wurtzite silicon carbide, uniaxial strain ε = -2.4% along [0001]; DFT-PBEsol; lowest ω_opt(Γ) (< 0 if imaginary): 251.9 cm⁻¹; average lattice thermal conductivity at room temperature: 563.3 W/m·K; phonon thermal conductivity κph in the plane normal to c at room temperature: 586.8 W/m·K; phonon thermal conductivity along the c-axis at room temperature: 516.2 W/m·K; directionally averaged lattice thermal conductivity at room temperature without isotope scattering: 641.7 W/m·K; vs expt.: unstrained SiC (4H, P63mc): thermal conductivity = 4.9 W/(cm K) (300 K); unstrained SiC (6H, P63mc): thermal conductivity = 4.9 W/(cm K) (in the basal plane, 298 K), thermal conductivity = 273 W/(m K) (single crystal, along c, 300 K, semi-insulating)
B2 PdCu, (001) in-plane biaxial strain of +2.4%; SevenNet-0 (machine-learned potential); lowest ω_opt(Γ) (< 0 if imaginary): 185.2 cm⁻¹
hcp hafnium, at a pressure of 4 GPa; CHGNet 0.3.0 (machine-learned potential); lowest ω_opt(Γ) (< 0 if imaginary): 36.21 cm⁻¹
HfMoN2 (P-6m2, no. 187); SevenNet-0 (machine-learned potential); lowest ω_opt(Γ) (< 0 if imaginary): 91.12 cm⁻¹
c-boron phosphide, uniaxial strain ε = -0.5% along [111]; PBE+D3(BJ); lowest ω_opt(Γ) (< 0 if imaginary): 822.7 cm⁻¹; orientationally averaged electronic relative permittivity εr,∞: 9.181; vs expt.: unstrained BP (zinc-blende, F-43m): electronic permittivity = 8.2
wurtzite aluminum nitride (P6_3mc, no. 186); MEAM (force field); lowest ω_opt(Γ) (< 0 if imaginary): 195.4 cm⁻¹
dolomite-type SrB2SnO6; DFT-PBEsol; lowest ω_opt(Γ) (< 0 if imaginary): 117.0 cm⁻¹; average lattice thermal conductivity at room temperature: 7.241 W/m·K; phonon thermal conductivity κph in the plane normal to c at room temperature: 8.181 W/m·K; phonon thermal conductivity along the c-axis at room temperature: 5.360 W/m·K; directionally averaged lattice thermal conductivity at room temperature without isotope scattering: 7.329 W/m·K
GaYN2 (P-4m2, no. 115); LAK; lowest ω_opt(Γ) (< 0 if imaginary): 176.6 cm⁻¹
half-Heusler ScNiSb, at a pressure of 5 GPa; DFT-PBEsol; lowest ω_opt(Γ) (< 0 if imaginary): 219.5 cm⁻¹; average lattice thermal conductivity at room temperature: 19.96 W/m·K; directionally averaged lattice thermal conductivity at room temperature without isotope scattering: 20.70 W/m·K; vs expt.: ScNiSb (F-43m) at ambient pressure: thermal conductivity = 8.1 W/(m K) (295 K, measured total)
wurtzite CdTe (P63mc); DFT-PBE; lowest ω_opt(Γ) (< 0 if imaginary): 28.12 cm⁻¹
RhCo2Ag (P3m1); PET-OMat-S (machine-learned potential); lowest ω_opt(Γ) (< 0 if imaginary): 59.88 cm⁻¹
TiNb3 (P2/m); MACE-MPA-0 (machine-learned potential); lowest ω_opt(Γ) (< 0 if imaginary): 107.8 cm⁻¹